Ni3AgAl4 (#160) by r2SCAN → average volume per atom 13.9 A^3/atom
NaPtPS4 (I4/mcm) by PBEsol → average volume per atom 23.1 A^3/atom
La2PtGe2 (#12) by r2SCAN → average volume per atom 24.7 A^3/atom
(NH4)2Zn(H2P2O7)2·2H2O (#2) by r2SCAN+rVV10 → average volume per atom 9.1 A^3/atom [measured: volume = 9.61 Å³/atom (301 K, diffraction)]
PtHgF6 (#148), -1.6% uniaxial strain along [0001] by PBEsol → average volume per atom 14.2 A^3/atom
C3NH5Br (#2) by PET-OMat-S+D3(BJ) (machine-learned potential) (remark: doubtful: it relaxed to a cell whose proportions differ from the given one's by over 8%) → average volume per atom 10.5 A^3/atom [measured: volume = 10.66 Å³/atom (100 K, diffraction)]
C14 NbMn2 by optB86b-vdW → average volume per atom 12.9 A^3/atom
Cd4SnSe5 (#139) by HSE06 → average volume per atom 23.8 A^3/atom
Ru2Ge (#62) by PBEsol → average volume per atom 13.6 A^3/atom
CsRb2MgBr5 (Immm), -1.5% biaxial strain in the (100) plane by mBEEF → average volume per atom 37.4 A^3/atom
RbKTe5 (#8) by r2SCAN+rVV10 → average volume per atom 37.7 A^3/atom
(ScxLu1−x)2O3 (x = 0.375) (#206), random solid solution by r2SCAN → average volume per atom 13.1 A^3/atom
Ta2VRu5 (#55) by r2SCAN → average volume per atom 14.6 A^3/atom
TiCuZn (#129) by r2SCAN → average volume per atom 14.1 A^3/atom
Sn2Pt3S5Se5 (#156), at 2 GPa by rev-vdW-DF2 → average volume per atom 20.4 A^3/atom
HgCN2 (mercuric cyanamide) (#12) by HSE06 → average volume per atom 14.2 A^3/atom [measured: HgCN2 (P21/c): volume = 15.25 Å³/atom (diffraction)]
Zr2TiN (#166) by r2SCAN → average volume per atom 17.0 A^3/atom
CrMn6Ga3 (#11) by r2SCAN → average volume per atom 14.5 A^3/atom
Mo3Co3Al2 (#155) by EAM (force field) → average volume per atom 14.8 A^3/atom
CuInHfS3 (P21/m) by r2SCAN → average volume per atom 21.8 A^3/atom
Al5PAs4 (I-4m2) by GFN1-xTB (tight binding) → average volume per atom 21.6 A^3/atom
BeSnPAs (#24) by HSE06 → average volume per atom 20.9 A^3/atom
YFeIrSi2 (#119) by HSE06 → average volume per atom 15.5 A^3/atom
Fe2MnGe (#123) by r2SCAN → average volume per atom 12.3 A^3/atom